Calculated properties

[MS-PBEl] tetragonal MgGdPtGe₂ (magnesium gadolinium platinum germanide) (I-4m2): cell volume per atom = 18.8 Å³ per atom
[r2SCAN] monoclinic SrCdAlF₇ (strontium cadmium aluminum fluoride) (P2₁/c): cell volume per atom = 12.3 Å³ per atom
[LDA+SOC] tetragonal Sr₂ZrPt₃Sb₄ (strontium zirconium platinum antimonide) (P-4m2), (001) biaxial strain, ε = +1.2%: cell volume per atom = 23.4 Å³ per atom
[r2SCAN] monoclinic Ba₃RhO₆ (barium rhodium oxide) (C2/m): cell volume per atom = 16.7 Å³ per atom
[SevenNet-l3i5 (machine-learned potential)] rhombohedral Ta₂VMoC₄ (tantalum vanadium molybdenum carbide) (R3m): cell volume per atom = 10.6 Å³ per atom
[r2SCAN+D3(BJ)] rhombohedral COTe (R3m), +1% uniaxial strain parallel to [11-20]: cell volume per atom = 27.6 Å³ per atom
[r2SCAN] rhombohedral SnZn₃Se₃Te (R3m): cell volume per atom = 27.4 Å³ per atom
[BLYP] orthorhombic potassium sulfate: cell volume per atom = 17.0 Å³ per atom [experiment: volume 15.17 Å³/atom (15 K, diffraction)]
[r2SCAN] Ba2NiPd3Sn4 (P-4m2): cell volume per atom = 24.1 Å³ per atom
[r2SCAN] tetragonal ordered Fe₂CoSn₀.₅Si₀.₅ (P-4m2): cell volume per atom = 12.1 Å³ per atom
[r2SCAN] rhombohedral PbBiSbTe (R3m): cell volume per atom = 35.0 Å³ per atom
[r2SCAN+rVV10] orthorhombic CsSm₂CuSe₄ (cesium samarium copper selenide) (Cmcm): cell volume per atom = 27.9 Å³ per atom [experiment: volume 27.88 Å³/atom (diffraction)]